DFT results

BaHg8 in I4/mmm was studied in r2SCAN, where its V/N equals 28.2 Å³/atom.

CsPbBrCl2 in P4/mbm was studied in r2SCAN+rVV10, where its V/N equals 35.8 Å³/atom.

β-strontium hafnium sulfide was studied in r2SCAN, where its V/N equals 23.3 Å³/atom.

Within r2SCAN, Sr3HgPtO6 in R-3c is found to have a V/N of 14.5 Å³/atom.

Ti5C2N3 in P-6m2 was studied in HSE06, where its V/N equals 10.0 Å³/atom.

Within r2SCAN, MgHg2S3 in Cm is found to have a V/N of 24.8 Å³/atom.

Within r2SCAN, fluorite-type neptunium dihydride is found to have a V/N of 12.7 Å³/atom.

N in P63/mmc (+3% uniaxial strain along [11-20]) was studied in r2SCAN+rVV10, where its V/N equals 19.3 Å³/atom.

MoTe2 (molybdenum(IV) telluride) in P-6m2 was studied in r2SCAN+rVV10, where its V/N equals 26.6 Å³/atom. In the lab, MoTe2 (P63/mmc) shows a volume of 24.96 Å³/atom (diffraction).

L12 tantalum trialuminide was studied in PBEsol, where its V/N equals 15.6 Å³/atom. When TaAl3 (I4/mmm) is measured, the volume is 15.75 Å³/atom (293 K, diffraction).

Within r2SCAN, BaSnN in P42/mmc is found to have a V/N of 24.8 Å³/atom.

VPd2 in Immm (ε_biax = -2% in the (010) plane) was studied in PBEsol, where its V/N equals 13.6 Å³/atom. Measurements on unstrained VPd2 (Immm) find a volume of 14.18 Å³/atom (diffraction).